Task: estimate the r2SCAN meta-GGA result for orthorhombic Nb₂WBC (Cmcm).
Answer: V/N 12.5 A^3/atom

Q: What does r2SCAN meta-GGA give for monoclinic Cs₂SiCl₄ (Cm)?
A: The V/N is 35.5 A^3/atom.

Task: estimate the r2SCAN+rVV10 result for LaNiSbO6 (P312).
Answer: V/N 12.8 A^3/atom

Q: What does r2SCAN+rVV10 give for CsAu2Bi (P4/nmm)?
A: The V/N is 34.1 A^3/atom.

Task: estimate the optB86b-vdW result for cubic elemental barium (Ba) (Im3̄m) (ε_[111] = +1.2%, uniaxial).
Answer: V/N 59.0 A^3/atom
Experimentally, unstrained Ba (Im-3m) has a volume of 63.44 Å³/atom (300 K, diffraction).

Task: estimate the EAM (force field) result for alpha-aluminium (at p = 9 GPa).
Answer: V/N 15.1 A^3/atom
Measurements on Al (Fm-3m) at ambient pressure find a volume of 16.60 Å³/atom (diffraction).

Q: What does r2SCAN meta-GGA give for Ca2Pt2Sb (C2/c)?
A: The V/N is 22.3 A^3/atom.

Task: estimate the r2SCAN+rVV10 result for monoclinic AgZn₄Te₄Br (Cm).
Answer: V/N 28.4 A^3/atom

Q: What does r2SCAN meta-GGA give for orthorhombic CsNa₂Sb (Pmmn)?
A: The V/N is 39.2 A^3/atom.

Q: What does r2SCAN+U give for triclinic Na₄CuMn₅O₁₀ (P1̄)?
A: The V/N is 10.7 A^3/atom.

Q: What does r2SCAN meta-GGA give for alpha-TiAu?
A: The V/N is 16.8 A^3/atom.
Experimentally, TiAu (Pm-3m) has a volume of 17.23 Å³/atom (diffraction).

Task: estimate the r2SCAN meta-GGA result for orthorhombic BaTiF₅ (Imma).
Answer: V/N 15.7 A^3/atom